First-principles data

Formula & Space group & Case & Functional & Remark & Result & measured \\
\hline
Ag6AtCl5 & C2/m & - & HSE06 & - & calculated band gap 1.83 eV & - \\
lithium uranium oxide (Li$_3$UO$_4$) & P2/c, No. 13 & - & r²SCAN & doubtful: it includes the strain energy of another functional's geometry & formation energy -2.84 eV per atom & - \\
LaYIn$_6$ intermetallic & P4/mmm, No. 123 & - & phonons alone in r²SCAN, at 300 K & - & mean free path of electrons at 300 K in r2SCAN, with any correction for spin-orbit coupling 8.1 nm; phonon-limited resistivity at 300 K in r2SCAN, with any correction for spin-orbit coupling 17.00 μΩ cm & - \\
Ba$_5$Ga$_2$Al$_3$Sn intermetallic & P$\bar{6}$m2, No. 187 & - & r²SCAN & - & states at the Fermi level per eV per atom of its element (Ba 5d) 0.18; states at the Fermi level per eV per atom of its element (Ga 4s) 0.022; states at the Fermi level per eV per atom of its element (Ga 4p) 0.30; states at the Fermi level per eV per atom of its element (Al 3p) 0.17; states at the Fermi level per eV per atom of its element (Sn 5s) 0.002; states at the Fermi level per eV per atom of its element (Sn 5p) 0.29 & - \\
magnesium gold oxide (MgAu$_2$O$_4$) & I4$_1$/a, No. 88 & electrons in the conduction band & r²SCAN + SOC & - & highest power factor over relaxation time (300 K) 11 ×10¹⁰ W/(m K² s); highest power factor over relaxation time (600 K) 23 ×10¹⁰ W/(m K² s); highest power factor over relaxation time (900 K) 27 ×10¹⁰ W/(m K² s) & - \\
silver indium gallium telluride (AgInGa$_4$Te$_8$) & C2, No. 5 & - & r²SCAN+rVV10 & - & rms displacement along one axis at 298 K (Ag) 0.154 Å; rms displacement along one axis at 298 K (In) 0.122 Å; rms displacement along one axis at 298 K (Ga) 0.123 Å; rms displacement along one axis at 298 K (Te) 0.120 Å & - \\
strontium niobium vanadium oxide (Sr$_4$Nb$_3$VO$_{12}$) & Im$\bar{3}$m, No. 229 & - & r²SCAN+U & - & calculated band gap 0.00 eV & - \\
Mg3AgAu12 & P4/mmm & - & r²SCAN & - & interband ε2 (0.5 eV) 69; interband ε2 (0.75 eV) 31; interband ε2 (1 eV) 13; interband ε2 (1.25 eV) 7.3; interband ε2 (1.5 eV) 4.8; interband ε2 (2 eV) 4.6 & - \\
potassium sodium copper oxide (KNa$_2$CuO$_2$) & I4mm, No. 107 & - & r²SCAN & signs depend on the cell's orientation & electrons' part of the Pockels coefficient (r33) 0.16 pm/V; electrons' part of the Pockels coefficient (r51) 0.11 pm/V; electrons' part of the Pockels coefficient (r13) 0.11 pm/V & - \\
Mn3Cr2O8 & C2/m & - & r²SCAN+U & - & electrons per atom (filled shells, Mn 3d) 4.9; band centre from the valence band top (filled shells, Mn 3d) -4.15 eV; electrons per atom (filled shells, Cr 3d) 4.1; band centre from the valence band top (filled shells, Cr 3d) -2.48 eV; electrons per atom (filled shells, O 2p) 5.0; band centre from the valence band top (filled shells, O 2p) -3.84 eV & - \\
CaPt$_4$In$_6$ intermetallic & I$\bar{4}$2m, No. 121 & - & r²SCAN & - & states at the Fermi level 0.45 per eV per atom & - \\
YB12 & Fm-3m & - & PET-MAD-S 1.6 (machine-learned potential) & - & longitudinal speed of sound in a polycrystal 11.79 km/s; transverse speed of sound in a polycrystal 7.748 km/s; elastic Debye temperature 1261 K & Debye temperature = 1040 K (cubic, approximate) \\
Co$_5$Ni$_2$Rh$_2$ intermetallic & P$\bar{1}$, No. 2 & - & r²SCAN & - & calculated band gap 0.00 eV & - \\
V2O3 & Ibca & - & r²SCAN+U & the magnetic order is undecided & largest atomic moment 1.54 μB; magnetisation 0.00 T; lead of parallel spins over the best other order -3 meV per magnetic atom & V2O3 (C2/c): ordered moment = 1.2 μB (for V, neutron diffraction) \\
Fe$_4$Mo$_5$Na$_9$O$_{28}$V & R3m, No. 160 & - & r²SCAN+U & - & bulk modulus 72 GPa & - \\
thallium silver hydride (Tl$_3$AgH$_4$) & Imm2, No. 44 & - & PBEsol & - & formation energy 0.28 eV per atom & - \\
tetragonal PbTiO3 & P4mm & - & r²SCAN & - & hole mass (in the ab plane) 0.46 m_e; hole mass (along c) 1.1 m_e & - \\
calcium yttrium niobium oxide (Ca$_2$YNbO$_6$) & P2$_1$/c, No. 14 & - & r²SCAN & - & static dielectric constant 39.3 & Ca(Y0.5Nb0.5)O3 (alloy, orthorhombic Pbnm, Pnma): static permittivity = 31 (ceramic, at microwave frequencies) \\
LiNbO3-type MgO$_3$Ti & - & point defect N$_\text{O}$ & r²SCAN with HSE06 band edges & - & unpaired electrons (charge +3) 0.00; unpaired electrons (charge +2) 1; unpaired electrons (charge +1) 0.00; unpaired electrons (charge 0) 1; unpaired electrons (charge -1) 0.00 & - \\
CaLaGa$_2$ intermetallic & Fm$\bar{3}$m, No. 225 & - & r²SCAN & - & electrons per atom (filled shells, Ga 4p) 2.2; band centre from the Fermi level (filled shells, Ga 4p) -1.51 eV & - \\
AgZnAsO4 & I-4 & - & r²SCAN & - & rms displacement along one axis at 298 K (Ag) 0.188 Å; rms displacement along one axis at 298 K (Zn) 0.137 Å; rms displacement along one axis at 298 K (As) 0.112 Å; rms displacement along one axis at 298 K (O) 0.142 Å & - \\
olivine-type Cl$_4$Na$_2$Zn & - & at 300 K & r²SCAN & - & frequency below which heat is carried (50%) 32 cm-1; frequency below which heat is carried (90%) 86 cm-1 & - \\
Hf$_3$V$_8$W intermetallic & P3m1, No. 156 & - & r²SCAN & - & interband ε2 (0.5 eV) 106; interband ε2 (0.75 eV) 64; interband ε2 (1 eV) 45; interband ε2 (1.25 eV) 39; interband ε2 (1.5 eV) 38; interband ε2 (2 eV) 33 & - \\
Cu3ClI2 & Imm2 & - & PET-MAD-S 1.6 (machine-learned potential) & - & bulk modulus 49 GPa & - \\
Hf3C & Immm & - & Meep, on r²SCAN & - & wire-grid extinction ratio at 248 nm 29.9 dB; wire-grid transmittance at 248 nm 44 % & - \\
ThCr2Si2-type Co$_2$S$_2$Tl & - & - & HSE06 & - & calculated band gap 0.00 eV & - \\
chalcopyrite CdSnP2 & I-42d & O on P's site & r²SCAN+rVV10 with HSE06 band edges & - & unpaired electrons (charge +1) 0.00; unpaired electrons (charge 0) 1; unpaired electrons (charge -1) 0.00 & - \\
calcium iron tin oxide (Ca$_3$Fe$_6$Sn$_2$O$_{16}$) & Pm, No. 6 & - & r²SCAN+U shifted to the HSE06 gap & - & refractive index at 589 nm (at 8° from a) 2.12; refractive index at 589 nm (nearly perpendicular to the ab plane) 2.20; refractive index at 589 nm (along b) 2.24 & - \\
B$_2$GeMgO$_6$ & R$\bar{3}$, No. 148 & - & r²SCAN & - & bulk over shear modulus 1.57; longitudinal sound speed 8.72 km/s; transverse sound speed 5.12 km/s; mean sound speed 5.67 km/s; Debye temperature 821 K; minimum lattice thermal conductivity 2.5 W/(m K) & - \\
Ag$_2$CdSSe$_3$Si & Cm, No. 8 & - & r²SCAN+rVV10 & - & shear modulus 13.8 GPa; Young's modulus 38.1 GPa; Poisson ratio 0.39; density 5.33 g/cm³; hydrostatic bulk modulus 55.0 GPa; universal anisotropy index 0.55 & - \\
Fm-3m KF(100) on P21/c Ca3WO6(010) & - & - & r²SCAN+rVV10 & - & work of separation 0.586 J/m²; shortest distance across 2.26 Å; interface dipole -2.08 eV & - \\
Cs$_2$H$_4$O$_{20}$P$_6$U$_3$ & C2/m, No. 12 & - & r²SCAN+U & - & elastic constant (C11) 74.9 GPa; elastic constant (C12) 31.8 GPa; elastic constant (C13) 29.6 GPa; elastic constant (C22) 82.3 GPa; elastic constant (C23) 20.2 GPa; elastic constant (C33) 29.2 GPa & - \\